DFT results

crystal	space group	system	theory	remark	result	lab value
Rb3CeY2Te6	C2/m	-	r2SCAN+rVV10	-	nearest-neighbour bond length d(Y–Te) 3.11 Å; nearest-neighbour bond length d(Ce–Te) 3.19 Å; nearest-neighbour bond length d(Rb–Te) 3.58 Å	-
HoAuGe	P63mc	electrons	r2SCAN + SOC	The undoped crystal's own electrons and holes change the coefficient by 10 μV/K or more up to 10²¹ per cm³ at 300 K, up to 10²¹ at 600 K and up to 10²¹ at 900 K, and the second set's often at heavier doping and lower temperature too. Those values hang on the overlap, and on giving electrons and holes the same relaxation time. r2SCAN can close a real gap. In the DFT code and without spin-orbit coupling, HSE06 gives these bands no gap	thermopower at 600 K for a doping level of 1e+18 cm⁻³ -30 uV/K; thermopower at 600 K for a doping level of 1e+19 cm⁻³ -32 uV/K; thermopower at 600 K for a doping level of 1e+20 cm⁻³ -45 uV/K; thermopower at 600 K for a doping level of 1e+21 cm⁻³ -90 uV/K	-
sodium barium copper oxide (NaBa$_2$Cu$_3$O$_6$)	Fmmm	-	DFT (r2SCAN)	-	cell volume per atom 14.4 A^3/atom	volume 14.46 Å³/atom (diffraction)
C14H14MnN2O5S2	C2/c	-	r2SCAN+rVV10	-	elastic constant C$_{11}$ 38.5 GPa; elastic constant C$_{12}$ 9.5 GPa; elastic constant C$_{13}$ 17.1 GPa; elastic constant C$_{22}$ 33.5 GPa; elastic constant C$_{23}$ 12.5 GPa; elastic constant C$_{33}$ 22.3 GPa	-
calcium bismuth telluride (Ca$_4$Bi$_2$Te)	I$\bar{4}$2d	-	r2SCAN + SOC	The undoped crystal's own electrons and holes change the coefficient by 10 μV/K or more up to 10¹⁸ per cm³ at 900 K, and the second set's often at heavier doping and lower temperature too. Those values hang on the gap, and on giving electrons and holes the same relaxation time. r2SCAN usually makes a gap too narrow. HSE06 gives these bands a gap of 1.19 eV	600 K conductivity-to-relaxation-time ratio (undoped) 0.00066 ×10¹⁸ per Ω m s; 900 K conductivity-to-relaxation-time ratio (undoped) 0.029 ×10¹⁸ per Ω m s	-
TiTaNi6	P-6m2	-	DFT (r2SCAN)	-	position of the reflectivity dip 700 nm; dip reflectivity R$_{dip}$ 58 %	-
ordered BiSbS$_{0.5}$Te$_{2.5}$	P2/m	+0.5% isotropic strain within the (001) plane	TASK	-	calculated min. direct gap 0.634 eV	-
post-spinel Mn$_3$O$_4$	-	-	hybrid DFT (HSE06)	-	calculated energy band gap 2.53 eV	-
LaIr2O6	P-31m	-	hybrid DFT (HSE06)	-	magnitude of the largest Ir magnetic moment within atomic spheres 0.66 μ_B; magnitude of the largest O magnetic moment within atomic spheres 0.18 μ_B	-
cubic V$_3$Ge (110) on a cubic BaO (100) substrate	-	-	r2SCAN+rVV10	-	shortest nearest-neighbor distance across the interface 1.88 Å; interface dipole 2.84 eV	-
CuAlSeS	I2$_1$2$_1$2$_1$	vacancy on the Cu sublattice	hybrid DFT (HSE06)	-	ε(0/-1) − E$_v$ 0.15 eV; E$_c$ − ε(0/-1) 2.47 eV	-
Na$_2$In$_2$GeSe$_6$	Cc	-	hybrid DFT (HSE06)	-	calculated smallest direct gap 2.39 eV; calculated band gap in the presence of spin-orbit coupling 2.33 eV	band gap 2.47 eV (monoclinic)